Simulation summary

r2SCAN gives AlB2-type MnB2 [P6/mmm, #191] a magnetic moment of 0.00 Bohr magnetons per atom. When it is measured, the saturation moment per atom is 0.19 μB (per Mn atom, corrected for Mn3B4 impurity).

r2SCAN predicts that KSbO3 [R-3] has a distance to the convex hull of 6 meV per atom, an E_coh of 4.16 eV per atom, a crystal density of 4.50 g/cc and a spin-orbit-corrected formation energy per atom of -1.773 eV per atom.

r²SCAN+rVV10 predicts that MoSbOF9 [P21/c, #14] has a volume per atom of 14.1 Å³ per atom. Experiment gives it a volume of 15.52 Å³/atom (diffraction).

HSE06 + SOC predicts that BaLaAgTeS2 [Cmcm, #63] has an undoped a-axis Seebeck coefficient at 900 K of 164 μV K⁻¹ and an undoped b-axis Seebeck coefficient at 900 K of -1137 μV K⁻¹.

r2SCAN predicts that NaEuW2O8 [I-4, #82] has a VB effective density of states at room temperature of 1.9e+20 cm^-3, a VB1–VB2 splitting in the spin channel of the VBM of 0.00 eV and an energy offset to the valence-band maximum of the other spin channel of 0.12 eV.

a hydrogen-like model (on r²SCAN+rVV10's band mass) predicts that an arsenic substitutional on tellurium in Ga2Te3 [Cc, #9] (remark: a hydrogen-like estimate) has an acceptor ionization energy of 0.03 eV and a depth of the deepest CTL from the closest band edge of 0.03 eV.

r²SCAN+rVV10 predicts that UBr3F [C2/m, #12] has a saturation magnetic polarisation Js of 0.16 T.

r²SCAN+rVV10 predicts that Nb2Te [P4/nmm, #129] (remark: metallic, and in good metals electrons carry most of the heat) has a Wiedemann–Franz estimate of the electron thermal conductivity in r2SCAN at room temperature of 4.1 W/(m K), a B/G ratio of 2.02, a P-wave velocity VP of 3.88 km s⁻¹, a shear wave velocity of 2.12 km s⁻¹, a Debye sound velocity vD of 2.36 km s⁻¹, a ΘD of 252 K and a κ_min of 0.58 W/(m K).

PBEsol gives PdCuIn [P-6m2, #187] an average DOS within approximately ±0.4 eV of the Fermi level of 0.334 states/eV per atom.

r2SCAN predicts that Sc2Zr2CoNiZn2 [I4mm, #107] has a volume per atom of 17.1 Å³ per atom.

r2SCAN predicts that YScIr [P-62m, #189] has an average Bader charge of Y of 1.58 e, an average Bader charge of Sc of 1.40 e and an average Bader charge of Ir of -2.98 e.

r²SCAN+rVV10 predicts that BiTeI [P3m1, #156] has a phonon free energy at 50 K of 12 meV per atom, a phonon free energy at 100 K of 2 meV per atom, a phonon free energy at 200 K of -34 meV per atom, a phonon free energy at 298 K of -82 meV per atom, a phonon free energy at 600 K of -273 meV per atom and a phonon free energy at 1000 K of -588 meV per atom.